Calculated properties

CrMgP₄O₁₂ (space group C2/c, #15) by r2SCAN+U => net magnetic moment 0.22 μB/atom
Al₃Zr₅C (space group P6₃/mcm, #193) by r2SCAN => absorption of a small sphere in water (400 to 700 nm) 17 μm²/μm³, absorption of a small sphere in water (700 to 1350 nm) 5.0 μm²/μm³
CuPd₂Ta (space group Pmmn, #59) by r2SCAN => elastic constant (C44) 63.0 GPa, elastic constant (C55) 59.1 GPa, elastic constant (C66) 48.8 GPa
SnAu₂S₃ (space group Cmc2₁, #36) by r2SCAN+rVV10 => bulk over shear modulus 2.42, longitudinal sound speed 2.31 km/s, transverse sound speed 1.19 km/s, mean sound speed 1.33 km/s, Debye temperature 136 K, minimum lattice thermal conductivity 0.31 W/(m K)
Al₂TiSr₃O₉ (space group P-3m1, #164), +1% biaxial strain parallel to (0001) by r2SCAN => lowest optical phonon at the zone centre (negative if imaginary) 130.6 cm⁻¹
W₄Sb₂Se₁₁ (space group P3, #143) by HSE06 => theoretical band gap 1.65 eV
LaAl₂CmO₆ (space group Imm2, #44) by r2SCAN => quadrupole coupling size (Al) 0.363 MHz, highest NQR line (Al) 0.105 MHz
Rb₃AsSe₃ (space group P2₁3, #198) by r2SCAN+rVV10 => volume 36.0 Å³/atom
SnCdCu₂TeSe₃ (space group Cm, #8), T = 300 K by r2SCAN+rVV10 => cubic forces at classical thermal displacements percent of harmonic 23, four phonon percent of heat carrying phonons scattering 18, tunnelling percent of conductivity 3
Ba₆As₃O (space group Cmc2₁, #36) by r2SCAN+rVV10 => vibrational free energy (50 K) 18 meV/atom, vibrational free energy (100 K) 10 meV/atom, vibrational free energy (200 K) -22 meV/atom, vibrational free energy (298 K) -64 meV/atom, vibrational free energy (600 K) -240 meV/atom, vibrational free energy (1000 K) -532 meV/atom
C₆H₁₁NO₂ (space group Pna2₁, #33), at a pressure of 2 GPa by HSE06+D3 => mean electron effective mass 1.75 m_e
MnSeO₃ (space group Pnma, #62), (001) surface by r2SCAN+rVV10 => surface energy 0.48 J/m2
double perovskite TaScBa₂O₆ (space group Fm-3m, #225) by r2SCAN => mean phonon frequency (Ba) 107 cm-1, mean phonon frequency (Sc) 284 cm-1, mean phonon frequency (Ta) 181 cm-1, mean phonon frequency (O) 388 cm-1
Ag₄TlS₃ (space group P4/mmm, #123) by r2SCAN => net magnetic moment 0.00 μB/atom
trigonal Se, +4.5% [11-20] uniaxial strain by vdW-DF2 (remark: without LO-TO splitting) => highest zone-center phonon frequency 193 cm-1; vs experiment: unstrained Se (P3221): highest zone-centre phonon 237 cm⁻¹ (Raman-active A1 mode)
crystalline AlOs gate on a-HfO₂, interfacial oxygen 7 nm⁻² by r2SCAN (remark: a learned potential made the glass) => work function of the parted electrode 4.976 eV, unrelaxed work of separation 3.093 J/m²